| formula | symmetry | functional | result | expt. |
|---|---|---|---|---|
| AlB2-type MgB2 | P6/mmm | LDA | DOS within ~0.2 eV of EF 0.231 states/eV per atom; Fermi-surface average of vF 8.402 10⁵ m/s; Drude plasma energy ħω_p averaged over directions 7.189 eV; ħω_p,ab 7.332 eV; c-axis Drude plasma frequency 6.895 eV; direction-averaged resistivity scaling figure of merit (ρ0λ) 8.784 10⁻¹⁶ Ω m² | plasma energy 6.3 eV (in the basal plane, 295 K, ellipsometry and reflectivity), plasma energy 6.3 eV (roughly, along c, from the spectral weight below 1.7 eV, at room temperature, by ellipsometry and reflectivity, on a single crystal) |
| MgCu2-type SrAl2 | - | vdW-DF2 | DOS within ~0.2 eV of EF 0.485 states/eV per atom | - |